Calculated properties

* PSe (space group P2_1/c): r²SCAN+rVV10 mean electron effective mass 1.40 m_e
* NaSi (space group C2/c), valence-band holes: HSE06 + spin-orbit coupling highest power factor over relaxation time (300 K) 16 ×10¹⁰ W/(m K² s), highest power factor over relaxation time (600 K) 35 ×10¹⁰ W/(m K² s), highest power factor over relaxation time (900 K) 48 ×10¹⁰ W/(m K² s)
* TiPt7 (space group I4/mmm): r2SCAN meta-GGA elastic constant (C11) 340 GPa, elastic constant (C12) 230 GPa, elastic constant (C13) 213 GPa, elastic constant (C33) 348 GPa, elastic constant (C44) 101 GPa, elastic constant (C66) 118 GPa
* wurtzite InSb (space group P6_3mc), +2.4% uniaxial deformation along [0001]: r2SCAN meta-GGA lattice constant a 4.605 Å, lattice constant c 7.793 Å, density 5.489 g/cm³, mean distance to the nearest neighbour 2.845 Å, shortest distance from In to its first shell of neighbours 2.845 Å, longest distance from In to its first shell of neighbours 2.883 Å; vs lab value: InSb (P63mc): a = 4.571, c = 7.522 Å (nanostructure, X-ray diffraction); unstrained InSb (F-43m): density = 5.775 g/cm³ (298 K)
* Mg2InTaN4 (space group I-42m): r²SCAN shifted to the HSE06 gap onset of direct absorption at 1 per μm 3.78 eV, calculated onset above band gap 0.62 eV, onset of direct absorption at 10 per μm 4.32 eV, direct absorption at 589 nm 0.00 per μm, efficiency of an ideal solar cell 0.5 μm thick by direct absorption 0.3 %
* MgYScAu2 (space group I-4m2): r2SCAN meta-GGA lowest optical phonon at the zone centre (negative if imaginary) 68.00 cm⁻¹
* ordered PbSe0.5Te0.5 (space group Fd-3m): evGW@r²SCAN calculated band gap 0.93 eV; vs lab value: PbSe0.5Te0.5 (alloy, Fm-3m): band gap = 0.3 eV (300 K, optical gap)
* Pt2NiSi3 (space group R3m): PET-OMat-S (machine-learned potential) formation energy -0.46 eV/atom
* Al5C3N (space group P6_3mc), O substitutional on N (ON), growth conditions giving the lowest defect formation energy: r²SCAN with HSE06 band edges formation energy with Fermi level in mid gap 0.36 eV
* NbPt2Cu (space group Pmmn): r2SCAN meta-GGA calculated band gap 0.00 eV
* TiRh (space group P4/mmm): r2SCAN meta-GGA states at the Fermi level per eV per atom of its element (Ti 3d) 1.49, states at the Fermi level per eV per atom of its element (Rh 4d) 0.53
* PdBe4Al (space group F-43m): r2SCAN meta-GGA reflectance (450 nm) 45 %, reflectance (550 nm) 42 %, reflectance (633 nm) 38 %, reflectance (650 nm) 37 %
* Cs2YAgAt6 (space group Fm-3m): r²SCAN+rVV10 formation energy -1.20 eV/atom
* Ti2MnNiGeSi (space group Pmn2_1), (112) surface: r²SCAN+rVV10 surface energy 2.18 J/m2
* RbNa2Bi (space group Fm-3m), (110) surface, d_slab = 11.3 Å: HISS (remark: doubtful: it includes the strain energy of another functional's geometry) surface energy 0.24 J/m2
* TiSn7O16 (space group Immm), (110) surface: r2SCAN meta-GGA surface energy 1.38 J/m2